Simulation summary

MnFe4Ga in P-1 by DFT (r2SCAN) => E$_{hull}$ 50 meV/atom, cohesive energy of the solid 4.17 eV/atom, Fermi-level density of states 0.57 per eV per atom, unrenormalized Sommerfeld coefficient γ$_{0}$ 8.10 mJ/(mol K²), calculated density 7.70 g cm⁻³
CaLaPdCu in Amm2 by DFT (r2SCAN) => E$_{hull}$ 20 meV/atom, cohesive energy of the solid 3.97 eV/atom, Fermi-level density of states 0.69 per eV per atom, unrenormalized Sommerfeld coefficient γ$_{0}$ 6.52 mJ/(mol K²), calculated density 5.91 g cm⁻³
tetragonal V$_{3}$W$_{5}$ in P4/mmm, #123 by DFT (r2SCAN) => E$_{hull}$ 2 meV/atom, cohesive energy of the solid 6.82 eV/atom, Fermi-level density of states 0.47 per eV per atom, unrenormalized Sommerfeld coefficient γ$_{0}$ 8.96 mJ/(mol K²), calculated density 15.03 g cm⁻³, DFT+SOC formation energy -0.081 eV/atom
tetragonal CuCd$_{2}$InSe$_{4}$ in I$\bar{4}$2m, #121 by r2SCAN, harmonic => high-to-low edge ratio of the lowest-lying vibrational band gap at the r2SCAN level (1 if no gap opens) 1.15, r2SCAN zero-point vibrational energy 23.9 meV/atom, r2SCAN phonon entropy S$_{ph}$(298 K) 331.2 J/(mol K)
trigonal InSiS$_{3}$ in P$\bar{3}$1m, #162 by r2SCAN+rVV10 => vib. entropy (50 K) 13.5 J/(mol K), vib. entropy (100 K) 41.0 J/(mol K), vib. entropy (200 K) 94.0 J/(mol K), vib. entropy (298 K) 134.5 J/(mol K), vib. entropy (600 K) 215.0 J/(mol K), vib. entropy (1000 K) 277.0 J/(mol K)
rhombohedral MgAu$_{4}$Zn$_{2}$In in R$\bar{3}$m, #166 by DFT (r2SCAN) => E$_{hull}$ 58 meV/atom, cohesive energy of the solid 2.88 eV/atom, Fermi-level density of states 0.26 per eV per atom, unrenormalized Sommerfeld coefficient γ$_{0}$ 4.88 mJ/(mol K²), calculated density 12.77 g cm⁻³, DFT+SOC formation energy -0.290 eV/atom
orthorhombic Sc$_{4}$GeSe$_{3}$ in Cmmm, #65 by DFT (r2SCAN) => E$_{hull}$ 1 meV/atom, cohesive energy of the solid 5.11 eV/atom, Fermi-level density of states 0.40 per eV per atom, unrenormalized Sommerfeld coefficient γ$_{0}$ 7.60 mJ/(mol K²), calculated density 4.92 g cm⁻³
cubic IrPtZnGa in F$\bar{4}$3m, #216 by DFT (r2SCAN) => E$_{hull}$ 85 meV/atom, cohesive energy of the solid 4.74 eV/atom, Fermi-level density of states 0.45 per eV per atom, unrenormalized Sommerfeld coefficient γ$_{0}$ 4.24 mJ/(mol K²), calculated density 15.51 g cm⁻³, DFT+SOC formation energy -0.436 eV/atom
Lu2O3 in Ia-3 by DFT (r2SCAN) => 300 K volume 14.02 Å3/atom, crystal density (300 K) 9.43 g cm⁻³, static bulk modulus 164 GPa, volumetric elastic modulus at 0 K 160 GPa, volumetric elastic modulus at 300 K 158 GPa, isobaric heat capacity at 300 K 102.0 J/(mol K); vs experimental value: volume 14.04 Å³/atom (diffraction), density 9.41 g/cm³, bulk modulus 139 GPa (293 K), heat capacity 101.8 J/(mol K) (298.15 K, evaluated compilation)
cubic Laves phase ZrW$_{2}$ by DFT (r2SCAN) => E$_{hull}$ 0.0 meV/atom, cohesive energy of the solid 7.34 eV/atom, Fermi-level density of states 0.39 per eV per atom, unrenormalized Sommerfeld coefficient γ$_{0}$ 2.73 mJ/(mol K²), calculated density 13.71 g cm⁻³, DFT+SOC formation energy -0.119 eV/atom; vs experimental value: density 14.31 g/cm³ (Cu2Mg type)
VFe11Si4 in R-3m by DFT (r2SCAN) => E$_{hull}$ 17 meV/atom, cohesive energy of the solid 4.90 eV/atom, Fermi-level density of states 0.57 per eV per atom, unrenormalized Sommerfeld coefficient γ$_{0}$ 21.6 mJ/(mol K²), calculated density 7.28 g cm⁻³
L21 SmAg2In by DFT (r2SCAN) => isobaric heat capacity at 300 K 102.4 J/(mol K), specific heat capacity at 300 K 0.213 kJ/(kg K), electronic part of the specific heat 0.8 J/(mol K)
Cd2ZrF8·6H2O in C2/c by r2SCAN+rVV10 => vib. entropy (50 K) 44 J/(mol K), vib. entropy (100 K) 133 J/(mol K), vib. entropy (200 K) 313 J/(mol K), vib. entropy (298 K) 467 J/(mol K), vib. entropy (600 K) 806 J/(mol K), vib. entropy (1000 K) 1099 J/(mol K)
monoclinic Ni$_{2}$AuCu in C2/m, #12 by PBEsol+DMFT => Sommerfeld coefficient γ 37.172 mJ/(mol K²)
hexagonal MoRu$_{7}$ in P$\bar{6}$m2, #187 by PET-MAD, by thermodynamic integration => T$_{m}$ (universal MLIP) 2152 K, heat of fusion by a universal potential 274.4 kJ/mol, volume change on melting (universal potential) 5.8 %
rhombohedral Zr$_{4}$Ru$_{2}$Rh in R$\bar{3}$m, #166 by DFT (r2SCAN) => E$_{hull}$ 79 meV/atom, cohesive energy of the solid 6.41 eV/atom, Fermi-level density of states 0.47 per eV per atom, unrenormalized Sommerfeld coefficient γ$_{0}$ 7.70 mJ/(mol K²), calculated density 8.24 g cm⁻³
cubic Mg$_{3}$ZnO$_{4}$ in P$\bar{4}$3m, #215 by DFT (r2SCAN) => Cv (T = 50 K) 14.4 J/(mol K), Cv (T = 100 K) 48.0 J/(mol K), Cv (T = 200 K) 111.2 J/(mol K), Cv (T = 298 K) 147.2 J/(mol K), Cv (T = 600 K) 184.0 J/(mol K), Cv (T = 1000 K) 193.6 J/(mol K)
rhombohedral GeP$_{3}$ in R$\bar{3}$m, #166 by r2SCAN+rVV10 => Cv (T = 50 K) 16.8 J/(mol K), Cv (T = 100 K) 44.4 J/(mol K), Cv (T = 200 K) 75.6 J/(mol K), Cv (T = 298 K) 87.2 J/(mol K), Cv (T = 600 K) 96.4 J/(mol K), Cv (T = 1000 K) 98.4 J/(mol K)
WRu3 in I4/mmm by DFT (r2SCAN) => E$_{hull}$ 59 meV/atom, cohesive energy of the solid 6.71 eV/atom, Fermi-level density of states 0.77 per eV per atom, unrenormalized Sommerfeld coefficient γ$_{0}$ 7.28 mJ/(mol K²), calculated density 14.35 g cm⁻³, DFT+SOC formation energy 0.014 eV/atom
hexagonal Zr$_{3}$RhAu$_{2}$Zn$_{3}$ in P$\bar{6}$2m, #189 by DFT (r2SCAN) => E$_{hull}$ 47 meV/atom, cohesive energy of the solid 4.31 eV/atom, Fermi-level density of states 0.55 per eV per atom, unrenormalized Sommerfeld coefficient γ$_{0}$ 11.70 mJ/(mol K²), calculated density 10.2 g cm⁻³, DFT+SOC formation energy -0.578 eV/atom
sulvanite-type Cu3VTe4 in P-43m by r2SCAN+rVV10 => vib. entropy (50 K) 44.8 J/(mol K), vib. entropy (100 K) 117.6 J/(mol K), vib. entropy (200 K) 228.0 J/(mol K), vib. entropy (298 K) 301.6 J/(mol K), vib. entropy (600 K) 437.6 J/(mol K), vib. entropy (1000 K) 538.4 J/(mol K)
Pd6AuBi3 in C2/m by DFT (r2SCAN) => E$_{hull}$ 92 meV/atom, cohesive energy of the solid 3.64 eV/atom, Fermi-level density of states 0.54 per eV per atom, unrenormalized Sommerfeld coefficient γ$_{0}$ 12.8 mJ/(mol K²), calculated density 12.24 g cm⁻³, DFT+SOC formation energy -0.093 eV/atom
BaNiIrAs2 in F222 by PBEsol+DMFT => Sommerfeld coefficient γ 9.915 mJ/(mol K²)
orthorhombic Ti$_{2}$WSi$_{6}$ in C222, #21 by PBEsol+DMFT => Sommerfeld coefficient γ 5.859 mJ/(mol K²)
hexagonal Ni$_{5}$Ir in P$\bar{6}$2m, #189 by DFT (r2SCAN) => vib. entropy (50 K) 10.8 J/(mol K), vib. entropy (100 K) 49.2 J/(mol K), vib. entropy (200 K) 124.2 J/(mol K), vib. entropy (298 K) 178.2 J/(mol K), vib. entropy (600 K) 278.4 J/(mol K), vib. entropy (1000 K) 354.0 J/(mol K)
NdPt5 in P6/mmm by DFT (r2SCAN) => vib. entropy (50 K) 46.2 J/(mol K), vib. entropy (100 K) 113.4 J/(mol K), vib. entropy (200 K) 204.6 J/(mol K), vib. entropy (298 K) 261.6 J/(mol K), vib. entropy (600 K) 364.8 J/(mol K), vib. entropy (1000 K) 441.0 J/(mol K)
tetragonal Ni$_{3}$Pt$_{2}$ in I4/mmm, #139 by DFT (r2SCAN) => E$_{hull}$ 92 meV/atom, cohesive energy of the solid 5.09 eV/atom, Fermi-level density of states 1.07 per eV per atom, unrenormalized Sommerfeld coefficient γ$_{0}$ 12.55 mJ/(mol K²), calculated density 14.92 g cm⁻³, DFT+SOC formation energy -0.019 eV/atom
monoclinic Hf$_{8}$MoPt$_{2}$ in C2/m, #12 by DFT (r2SCAN) => E$_{hull}$ 81 meV/atom, cohesive energy of the solid 6.58 eV/atom, Fermi-level density of states 0.57 per eV per atom, unrenormalized Sommerfeld coefficient γ$_{0}$ 14.6 mJ/(mol K²), calculated density 14.03 g cm⁻³, DFT+SOC formation energy -0.413 eV/atom
monoclinic FeBAs$_{2}$O$_{6}$ in C2/c, #15 by r2SCAN+U+rVV10 => Cv (T = 50 K) 30 J/(mol K), Cv (T = 100 K) 70 J/(mol K), Cv (T = 200 K) 132 J/(mol K), Cv (T = 298 K) 172 J/(mol K), Cv (T = 600 K) 222 J/(mol K), Cv (T = 1000 K) 239 J/(mol K)
tetragonal Ca$_{4}$Ag$_{3}$Ga in P4/mmm, #123 by DFT (r2SCAN) => E$_{hull}$ 34 meV/atom, cohesive energy of the solid 2.80 eV/atom, Fermi-level density of states 0.66 per eV per atom, unrenormalized Sommerfeld coefficient γ$_{0}$ 12.48 mJ/(mol K²), calculated density 4.63 g cm⁻³
ZrCoNi2 in P4/mmm by DFT (r2SCAN) => E$_{hull}$ 103 meV/atom, cohesive energy of the solid 5.19 eV/atom, Fermi-level density of states 0.58 per eV per atom, unrenormalized Sommerfeld coefficient γ$_{0}$ 5.44 mJ/(mol K²), calculated density 8.68 g cm⁻³
Ge–Te–Se glass (48 at.% Ge, 14 at.% Te and 38 at.% Se) by r2SCAN+rVV10 (remark: a learned potential made the glass) => phonon entropy at 300 K 5.02 k_B per atom, zero point energy E$_{ZP}$ 24.8 meV/atom